First-principles data

| Crystal | Space group | System | Functional | Remark | Result | expt. |
|---|---|---|---|---|---|---|
| Ga3TlGe4Te4 | Cm | ultrathin sheet, number of layers: 2 | PBE+D3(BJ) | doubtful | cleavage energy 0.40 J/m2 | - |
| intermetallic Tm4PdCuHg2 | P4/mmm | - | a learned potential, quasi-harmonic to first order, on a structure that the potential relaxed and DFT didn't | - | mean linear thermal expansion at 300 K by a learned potential 13.8 10⁻⁶/K; mean linear thermal expansion from 300 to 1000 K by a learned potential 14.0 10⁻⁶/K; mean Grüneisen parameter at 300 K by a learned potential 1.82; thermal pressure coefficient at 300 K by a learned potential 3.40 MPa/K; thermal expansion along a at 300 K by a learned potential 13.7 10⁻⁶/K; thermal expansion along b at 300 K by a learned potential 13.7 10⁻⁶/K | - |
| CaMnO2 (calcium manganese oxide) | Fd-3m | - | r2SCAN+rVV10 | - | density 4.37 g/cm³; energy above competing phases 36 meV/atom; cohesive energy 5.41 eV/atom | - |
| Ra2CaCl6 (radium calcium chloride) | P-62m | - | r2SCAN+rVV10 | - | magnetic moment 0.00 μB/atom | - |
| Zn-doped AlSb (10^18.85 cm⁻³) grown at 550 °C with an anion share of 0 | - | - | VASP (PBEsol with hybrid band edges) | - | log10 of the holes per cm³ 18.85; acceptor level 0.0335 eV; log10 of the compensating charge per cm³ 16.1; supersaturation 0.00909 eV | - |
| ordered Mo0.5W0.5Te2 | P-1 | - | rVV10 | - | computed widest gap near the Fermi level 0.747 eV; computed gap between filled and empty levels 0.747 eV | - |
| half-Heusler BiPdYb (100) surface | - | alternative slab cut | r2SCAN+rVV10 | - | surface energy 1.13 J/m2 | - |
| intermetallic LaCo2 | I41/amd | - | r²SCAN | - | density 7.30 g/cm³; energy above competing phases 101 meV/atom; cohesive energy 4.40 eV/atom; states at Fermi level 0.76 per eV per atom | - |
| TaSnSe4 (tantalum tin selenide) | P2/m | ultrathin sheet, thickness 1 layer | PBE+D3(BJ) | - | cleavage energy 0.44 J/m2 | - |
| ZnTaO3F | P-1 | - | r2SCAN+rVV10 | - | density 7.52 g/cm³; energy above competing phases 13 meV/atom; cohesive energy 6.01 eV/atom | - |
| Cs3TlBr4 (cesium thallium bromide) | Pmm2 | - | r2SCAN+rVV10 | - | formation energy -1.77 eV/atom | - |
| ScAlF6 (scandium aluminum fluoride) | Fm-3m | - | r2SCAN, harmonic | - | lowest optical phonon at Γ (negative if imaginary) by r2SCAN -36 cm⁻¹; highest phonon at Γ without the LO shift by r2SCAN 686 cm⁻¹; lowest phonon among the waves that double the cell (negative if imaginary) by r2SCAN -35 cm⁻¹; most imaginary phonon (negative, or 0 if there is none) by r2SCAN -36 cm⁻¹; top of the phonon spectrum by r2SCAN 751 cm⁻¹ | - |
| SrCu2Zn | R-3m | wavelength: 633, thickness: 10 | PBEsol, from the optical spectrum | - | plasma energy of the free electrons 6.12 eV | - |
| CdTe with 40% ZnTe, doped with 10^18 cm⁻³ Li, grown at 1000 °C with anion share 1 | - | - | HSE (33% exact exchange) defect energies in mass action | - | log10 of the holes per cm³ 18.12; log10 of the solubility per cm³ 20.91; supersaturation -0.865 eV | - |
| P2O5 | Fdd2 | - | r2SCAN+rVV10 | - | computed band gap 6.41 eV | P2O5 (amorphous): optical gap = 8.6 eV (UV absorption edge) |
| TaTiCN | P4/mmm | - | WC | - | density of states within about 0.2 eV of the Fermi level 0.338 states/eV per atom; mean Fermi velocity 8.037 10⁵ m/s | - |
| AgInGeS4 | I-4 | - | r²SCAN | - | density 4.27 g/cm³; energy above competing phases -6 meV/atom | - |
| rock-salt ScAs | - | at a pressure of 2 GPa | GGA-PBE | - | volume 20.2 Å³/atom | ScAs (Fm-3m) at ambient pressure: volume = 20.39 Å³/atom (diffraction) |
| wurtzite AlN | P63mc | +1% biaxial strain in the (0001) plane | HSE | - | computed band gap 5.27 eV | unstrained AlN (wurtzite, P63mc): band gap = 6.23 eV (direct) |
| Hf2ZrSe6 (hafnium zirconium selenide) | C2/m | ultrathin sheet, thickness 1 layer | PBE+D3(BJ) | - | cleavage energy 0.44 J/m2 | - |
| HfZrMo2N4 (hafnium zirconium molybdenum nitride) | P4/mmm | - | HSEsol | - | computed band gap 0.00 eV | - |
| delafossite InCuO2 | - | - | GGA-PBEsol | - | volume 13.6 Å³/atom | volume = 13.60 Å³/atom (diffraction) |
| Rb2PbO3 (rubidium lead oxide) | Cmc21 | - | HSE | - | volume 20.5 Å³/atom | volume = 20.34 Å³/atom (diffraction) |
| Al3GaO6 | R3 | Sn substituting for Al (site 2 of 3), 1 in 12 | vdW-DF-cx | - | computed widest gap near the Fermi level 3.162 eV; computed gap between filled and empty levels 0.000 eV | Al3GaO6 (alloy, R-3c): band gap = 7.88 eV (film, XPS energy-loss onset) |